sinkankasite (MnAl(HPO4)2(OH)·6H2O) by r2SCAN+U+rVV10 → net magnetic moment 0.1 μB per atom
trigonal Pb3Zn3WO6(PO4)2 [P321] by r2SCAN meta-GGA → volume 14 Å³ per atom [measured: volume 13.79 Å³/atom (293 K, diffraction)]
trigonal RbSrPuCl6 [P-31c] by r2SCAN+rVV10 → formation energy -2.6 eV per atom
BaNiAs [P-6m2] by HSE06 hybrid DFT → elastic Debye temperature 236.8 K
monoclinic K3Sm2ErSe6 [C2/m] by r2SCAN+rVV10 → distance to the next valence band 0.00 eV
tetragonal LiAlCl4 [P-42c], (101) facet by r2SCAN meta-GGA → surface ionization energy 8.0 eV
O1-NiO2 [P-3m1], interstitial Li, in equilibrium with the phases into which the crystal would decompose by r2SCAN+rVV10 with HSE06 band edges → formation energy with Fermi level in mid gap -0.20 eV
tetragonal CuMnOSe [P4/nmm] by r2SCAN meta-GGA → net magnetic moment 0.0 μB per atom
trigonal Sr3ScHf2O9 [P-3m1] by r2SCAN meta-GGA → magnetisation 0.056 T, spin polarisation at Fermi level -85 %
hexagonal Na3Sr3Sb2Bi [P-62m] by r2SCAN meta-GGA → calculated smallest direct gap 1.197 eV
tetragonal Ge3O4 [P4_2/mbc], evaluated at temperature T = 600 K by r2SCAN meta-GGA → frequency below which heat is carried in 100 nm grains (50%) 59 cm-1, frequency below which heat is carried in 100 nm grains (90%) 297 cm-1
orthorhombic V2O5 [Pnma], evaluated at temperature T = 300 K by r2SCAN+rVV10 → cubic forces at classical thermal displacements percent of harmonic 15, four phonon percent of heat carrying phonons scattering 19, tunnelling percent of conductivity 10
Hf3Zn2 [P4/mmm] by r2SCAN meta-GGA → resistivity times mean free path along worst axis 75.4 ×10⁻¹⁶ Ω m²
orthorhombic Pb2InAlS5 [Cmc2_1] by r2SCAN meta-GGA → mean Bader charge (Pb) 1.12 e, mean Bader charge (In) 1.43 e, mean Bader charge (Al) 2.34 e, mean Bader charge (S) -1.20 e
Sc10As3P3 [P-62m] by r2SCAN meta-GGA → states at the Fermi level per eV per atom of its element (Sc 3d) 0.94, states at the Fermi level per eV per atom of its element (As 4s) 0.005, states at the Fermi level per eV per atom of its element (As 4p) 0.062, states at the Fermi level per eV per atom of its element (P 3p) 0.061
monoclinic KCu3O2 [P2] by r2SCAN meta-GGA → volume 16 Å³ per atom